First-principles data

Calculations on triclinic BiPbF7 (bismuth lead fluoride) in P-1, No. 2 with HISS yield a calculated minimum direct band gap of 3.313 eV and an orientationally averaged effective hole mass (harmonic average) of 2.142 m_0.
With HSE06, we obtain for trigonal GaBP2 in P3m1, No. 156 ((10-10) in-plane biaxial strain of +0.8%) a calculated minimum direct band gap of 1.795 eV.
Calculations on MgZnSe2 in P3m1 (-3% uniaxial strain along [0001], other dimensions held) with r²SCAN yield a calculated minimum direct band gap of 2.247 eV.
With HSE06, we obtain for rhombohedral strontium hexafluoroplumbate(IV) in R-3, No. 148 (fixed SrSnF6 cell) a calculated minimum direct band gap of 6.302 eV.
With BEEF-vdW, we obtain for orthorhombic ordered Mg0.25Cd0.75S0.75Se0.25 in Pmmm, No. 47 ((100) in-plane biaxial strain of -0.75%) (remark: doubtful: the gap is so narrow that the bands may be crossed or inverted) a calculated minimum direct band gap of 0.182 eV.
Calculations on orthorhombic ordered Mg0.2Cd0.4Hg0.4Te(010) in Imm2, No. 44 (9.2 Å slab) with HSE12s yield a calculated minimum direct band gap of 1.854 eV.
With HSE06+D3, we obtain for RuO4 in C2/c a calculated minimum direct band gap of 3.927 eV.
Calculations on rhombohedral ScGe3O6H3 in R3m, No. 160 with B3LYP yield a calculated minimum direct band gap of 3.831 eV.
With HSE06, we obtain for NaSc2BiO6 in R3 (at 8 GPa) a calculated minimum direct band gap of 3.750 eV.
With B3LYP, we obtain for GaAl2N2P in Cm (+1.2% biaxial strain in the (100) plane) a calculated minimum direct band gap of 1.813 eV.
With HSE06+D3(BJ), we obtain for Sb2O3 in P21/c a calculated minimum direct band gap of 3.569 eV. In the lab, Sb2O3 (Pccn) shows an optical gap of 3.32 eV (taking the transition as direct, at an unstated temperature, by diffuse reflectance, on a powder).
With HSE06, we obtain for tetragonal RbMnBi intermetallic in P4/nmm, No. 129 a calculated minimum direct band gap of 1.147 eV and a largest local spin magnetic moment μ_spin of 4.401 Bohr magnetons. When it is measured, the ordered moment is 4.24 μB (powder, for Mn, 4.2 K, neutron diffraction).
Calculations on tetragonal ordered Mg0.2Zn0.8Te in I-4m2, No. 119 with RS-DDH+SOC yield a calculated minimum direct band gap of 2.036 eV.
Calculations on tetragonal SrZnBiF (strontium zinc bismuth fluoride) in P4/nmm, No. 129 ((001) in-plane biaxial strain of +1%) with HSE06 yield a calculated minimum direct band gap of 0.396 eV, a ΔE vs. the undeformed cell of 1.235 meV atom⁻¹ and a mean in-plane stress σ∥ (positive = tensile) of 0.905 GPa.
Calculations on trigonal ScAgSe2 (scandium silver selenide) in P3m1, No. 156 (fixed ScAgS2 cell) with HSE06 yield a calculated minimum direct band gap of 2.351 eV.
With DD-r2SCANH, we obtain for rhombohedral ordered AlAs0.4P0.6 in R3m, No. 160 a calculated minimum direct band gap of 3.332 eV.
Calculations on half-Heusler TiPtGe in F-43m (+1.2% biaxial strain in the (110) plane) with AM05 yield a calculated minimum direct band gap of 1.678 eV.
With r²SCAN, we obtain for rhombohedral barium metatitanate ((11-20) in-plane biaxial strain of -1.6%) a calculated minimum direct band gap of 2.950 eV. Experimentally, unstrained BaTiO3 (tetragonal, P4mm) has a smallest direct gap of 3.05 eV (single crystal, 298 K, from k^2 extrapolation, optical absorption edge).
With GLLB-SC, we obtain for Al3GaSe6 in Cm a calculated minimum direct band gap of 3.320 eV.
With HSE06, we obtain for ilmenite-type lithium metaniobate a calculated minimum direct band gap of 5.505 eV. Measurements on LiNbO3 (R3c) find a smallest direct gap of 4.0 eV (single crystal, 298 K, direct transition).
Calculations on trigonal ordered Ba0.5Sr0.5LiSb in P-3m1, No. 164 with QSGW yield a calculated minimum direct band gap of 1.701 eV.
With HSE06, we obtain for the (110) surface of wolframite-type MgMoO4 in P2/c (10.9 Å film) a calculated minimum direct band gap of 4.291 eV. When MgMoO4 (C2/m) is measured, the optical gap is 4.97 eV (the energy at which the edge's Urbach tails converge, from 100 to 500 K, by optical absorption, on a single crystal).
With B3PW91, we obtain for rhombohedral CdScSbS in R3m, No. 160 a calculated minimum direct band gap of 1.618 eV.
Calculations on tetragonal Al5P2AsBi2 in I-4m2, No. 119 (fixed Al5P2AsSb2 cell) with LDA yield a calculated minimum direct band gap of 0.394 eV.